First-principles data

MgTe [F-43m] by WC → CBM effective mass 0.17 m0
ScAuO2 [P6_3/mmc] by AM05 → CBM effective mass 0.61 m0
Na7LiO4 [P-43m] by DFT-PBEsol → CBM effective mass 0.34 m0
ScYAlN3 [P3m1] by DFT-PBEsol (remark: doubtful: the gap is so narrow that the bands may be inverted) → CBM effective mass 0.27 m0
InP by LAK → CBM effective mass 0.10 m0; vs expt.: electron mass = 0.08 m_e (cubic)
ScInN2 [R3m] by DFT-PBEsol → CBM effective mass 0.20 m0
HfSiS4 [I4_1/amd] by DFT-PBEsol → CBM effective mass 0.33 m0
rocksalt AgCl [Fm-3m] by r2SCAN+D3(BJ) → CBM effective mass 0.28 m0; vs expt.: electron mass = 0.302 m_e
wurtzite ZnO [P63mc] by DFT (r2SCAN) → CBM effective mass 0.19 m0; vs expt.: electron mass = 0.28 m_e (wurtzite, isotropic)
GaBP2 [P-4m2] by DFT-PBEsol (remark: doubtful: the gap is so narrow that the bands may be inverted) → CBM effective mass 0.25 m0
Ga3AlP4 [R3m], keeping the Ga3AlAs4 lattice by DFT-PBEsol → CBM effective mass 0.08 m0
YHSe [P-6m2] by HSE06 with spin-orbit coupling where it matters → CBM effective mass 0.26 m0